Calculated properties

Zn2SeIBr (C222) by HSE06+D3 -> volume 27.9 Å³ per atom
Zr$_{3}$O (R-3c) by r2SCAN+rVV10 -> volume 17.8 Å³ per atom [experimental value: volume = 17.83 Å³/atom (diffraction)]
LiBeN (P2$_{1}$/c) by r²SCAN -> volume 8.2 Å³ per atom [experimental value: volume = 8.58 Å³/atom (diffraction)]
RuAsP (P2/m) by r2SCAN+rVV10 -> volume 15.6 Å³ per atom
CsCl-type LiPd (Pm-3m) by r²SCAN -> volume 13.1 Å³ per atom [experimental value: volume = 13.19 Å³/atom (diffraction)]
CsBi3S5 (Pnma) by r2SCAN+rVV10 -> volume 28.9 Å³ per atom [experimental value: volume = 28.82 Å³/atom (diffraction)]
CmSbBr$_{6}$ (R3) by r2SCAN+rVV10 -> volume 34.8 Å³ per atom
NbFeSb (F-43m) by PBEsol -> volume 17.0 Å³ per atom
AgPo$_{2}$Br (P2$_{1}$/c) by r2SCAN+rVV10 -> volume 32.4 Å³ per atom
SnPbTe$_{2}$ (P4/mmm) by PET-OMAD-S (machine-learned potential) -> volume 32.3 Å³ per atom
Li$_{2}$CdAl (F-43m) by PBEsol -> volume 16.5 Å³ per atom
Li$_{3}$PdAl (R-3m) by r²SCAN -> volume 14.8 Å³ per atom
BN2S2OF7 (P21/m) by r2SCAN+D4 -> volume 13.1 Å³ per atom
fcc vanadium dihydride, no spin by r²SCAN -> volume 6.1 Å³ per atom [experimental value: VH2 (Fm-3m): volume = 6.49 Å³/atom (diffraction)]
InTa2Se4 (Imm2) by r2SCAN+rVV10 -> volume 24.4 Å³ per atom
rock-salt potassium bromide (Fm-3m) by PBEsol -> volume 35.2 Å³ per atom [experimental value: volume = 35.69 Å³/atom (diffraction)]
thorium oxysulfide (ThOS) (P4/nmm) by r2SCAN+rVV10 -> volume 17.7 Å³ per atom [experimental value: volume = 17.66 Å³/atom (diffraction)]
HfTaCu$_{2}$ (P-6m2) by PBEsol -> volume 15.7 Å³ per atom
Pb2VO3F2 (I4mm) by r2SCAN+rVV10 -> volume 14.8 Å³ per atom
LiPd$_{2}$Sn (Fm-3m) by LDA -> volume 14.8 Å³ per atom [experimental value: volume = 15.36 Å³/atom (diffraction)]
natroxalate (NaCO2), +0.5% uniaxial strain along [010] by PET-OMAD-S (machine-learned potential) -> volume 11.9 Å³ per atom [experimental value: unstrained NaCO2 (P21/c): volume = 11.92 Å³/atom (295 K, diffraction)]
Cs$_{3}$SeF (Pm-3m) by r2SCAN+rVV10 -> volume 36.0 Å³ per atom
KLiSe (P4/nmm) by PET-MAD-S 1.6 (machine-learned potential) -> volume 24.4 Å³ per atom [experimental value: volume = 24.62 Å³/atom (diffraction)]
ZrNH (F-43m) by r2SCAN+rVV10 -> volume 10.4 Å³ per atom